Computed values

Compound & Symmetry & Method & Volume per atom [Å^3/atom] & measured \\
\hline
rhombohedral Y₂C₃N₆ & R-3c & r2SCAN & 16.2 & - \\
K3NiH5 & P4/mbm & r2SCAN & 16.4 & - \\
rhombohedral NbAg₆Cl₁₂ & R-3 & r²SCAN+rVV10 & 23.4 & - \\
cubic InY₃N & Pm-3m & WC & 21.5 & - \\
double perovskite RuLa₂LiO₆ & - & r2SCAN & 12.3 & volume = 12.20 Å³/atom (diffraction) \\
rhombohedral Sn₃HgCs₂Br₈ & R3m & r²SCAN+rVV10 & 41.8 & - \\
BaLuCuS3 & Cmcm & MACE-MPA-0 (machine-learned potential) & 22.5 & - \\
orthorhombic AlZn₂Cu₃ & Cmmm & r2SCAN & 12.6 & - \\
orthorhombic Ag₂CoNb₄ & Cmmm & HSE06 & 16.5 & - \\
Ti5SiSb2 & I4/mcm & r2SCAN & 17.3 & - \\
hexagonal AlOs₃Zr₃Si₂ & P-62m & r2SCAN & 16.2 & - \\
cubic CuIr₃ & Pm-3m & revTPSS & 13.5 & - \\
hexagonal AlTa₂ZrC₂ & P6₃/mmc & r2SCAN & 13.9 & - \\
rhombohedral Pt₃S₂ & R32 & r²SCAN-L & 17.5 & - \\
tetragonal SnTiSe & P4/nmm & r2SCAN & 20.3 & - \\
orthorhombic Sn₂InBiSe₅ & Cmc2₁ & r²SCAN+rVV10 & 27.9 & - \\